Computed values

formula  space group  system  method  remark  result  experiment
tetragonal ordered Cd0.8Mg0.2S  I-4m2  -  AM05  -  calculated direct band gap 1.395 eV  -
amorphous Sn-Ga-Zn-O (cation ratio Sn:Ga:Zn = 55:35:10)  -  -  DFT-r2SCAN  a learned potential made the glass  static dielectric constant ε_0 13.619  -
rhombohedral Mg3Ni3PtO8  R-3m  -  DFT-HSE06  -  calculated band gap 4.15 eV  -
rhombohedral La2SH4  R-3m  on the lattice of Ac2SH4  DFT-r2SCAN  -  static dielectric constant 19.4  -
tetragonal LiCoAs  P4/nmm  -  DFT-r2SCAN  metallic, and in good metals electrons carry most of the heat  Pugh's ductility index (B/G) 1.58; longitudinal sound velocity 4.56 km/s; sound velocity v_T (shear mode) 2.67 km/s; Debye sound velocity v_D 2.96 km/s; Debye temperature θ_D 363 K; κ_L,min 0.93 W/mK  -
Zr-for-Mo substitution at the MoSi2/Si interface, MoSi2(001) ∥ Si(110)  -  1.59×10¹⁴ per cm²  DFT-r2SCAN  the contact is strongly strained; an idealized interface; this method failed its lab check  impurity segregation energy (interface minus bulk MoSi2) -1.64 eV  -
Ta2Ir2GaSb  I-42d  -  DFT-r2SCAN  -  shear modulus G 82.7 GPa; E-modulus 218 GPa; negative ratio of transverse to axial strain 0.32; crystal density 13.7 g/cc; bulk modulus B 202 GPa; universal anisotropy index A^U 0.15  -
monoclinic LiMn2(PO4)2  P21  -  r2SCAN+U  -  electron effective mass 3.60 m_0  -
cubic Ba2ZnSeO6  Fm-3m  +2.4% biaxial strain in the (001) plane, other dimensions held  B1WC  -  calculated direct band gap 0.949 eV; strain energy 11.28 meV per atom; mean biaxial stress (tension positive) 5.943 GPa  -
rhombohedral CsWBr6  R3m  -  r2SCAN+U+rVV10  -  hull distance 40 meV per atom; crystal density 4.52 g/cc  -
ScNi8Au3  R3m  -  DFT-HSE06  -  calculated band gap 0.00 eV  -
monoclinic NbO2  C2/m  at 600 K  DFT-r2SCAN  -  50% thermal conductivity accumulation frequency at 100 nm grain size 97 1/cm; 90% thermal conductivity accumulation frequency at 100 nm grain size 279 1/cm  -
Cs2MgGe3Se8  P212121  -  PBE0  -  lattice parameter a 7.768 angstrom; length of lattice vector b 13.754 angstrom; lattice parameter c 17.910 angstrom  a = 7.663, b = 12.724, c = 17.772 Å (293 K, diffraction, on the paper's own axes)
tetragonal KBaZn4As4  P4/mmm  -  r2SCAN+rVV10  -  compression modulus 43 GPa  -
monoclinic Ca2B6O11  P21/c  vacant B site (VB), site 4e at 0.2 0.24 0.31  DFT-HSE06  further charges may be stable  transition level (+3/+1) above E_v 0.24 eV; transition level (+3/+1) below E_c 7.28 eV; donor level (+1/0) above E_v 2.17 eV; donor level (+1/0) below E_c 5.35 eV; acceptor level (0/−1) above E_v 2.26 eV; acceptor level (0/−1) below E_c 5.26 eV  -
tetragonal ordered Ta2.5Nb0.5Ru  I4/mmm  -  DFT-PBEsol  -  v_L (polycrystal) 4.944 km/s; polycrystalline transverse sound velocity 2.533 km/s; Debye characteristic temperature from elastic data 331.9 K  -